First-principles data

[HSE06] MgHgS2, (010) thin film, ~9 Å thick, indexed on the ordered crystal's axes, outermost Hg replaced by Cd: theoretical band gap = 2.4 eV
[r2SCAN+rVV10] Ag2NiGaF8 in Cmmm: theoretical band gap = 0.0 eV
[HSE06] niobium diselenide (NbSe2) in P-6m2, hexagonal: theoretical band gap = 0.0 eV; vs experimental value: NbSe2 (P63/mmc): band gap = 0 eV (a metal, no gap)
[HSE12s] TiPt3 in I4/mmm, tetragonal: theoretical band gap = 0.0 eV
[PBE0] K4RuSb3F24 in Pmmm, orthorhombic: theoretical band gap = 4.8 eV
[HSE06+D3] Ge3C6O6N2H14 in P21212: theoretical band gap = 5.5 eV
[rev-vdW-DF2] C18H12N2O2 in C2, monoclinic, at a pressure of 4 GPa: theoretical band gap = 2.6 eV
[HSE06] Fr2TeO2F4 in C2/m, monoclinic: theoretical band gap = 4.9 eV
[HSE06] rock-salt indium nitride: theoretical band gap = 1.0 eV; vs experimental value: InN (P63mc): band gap = 0.7 eV (photoluminescence)
[GW (G0W0 from HSE06)] MgZn2Cd2HgTe6 in Cm, monoclinic: theoretical band gap = 1.9 eV
[LDA] ScTiAg4Al2 in P4/mmm, tetragonal: theoretical band gap = 0.0 eV
[HSE06] Cd4SSe2Te in Amm2, orthorhombic, at a pressure of 4 GPa: theoretical band gap = 1.2 eV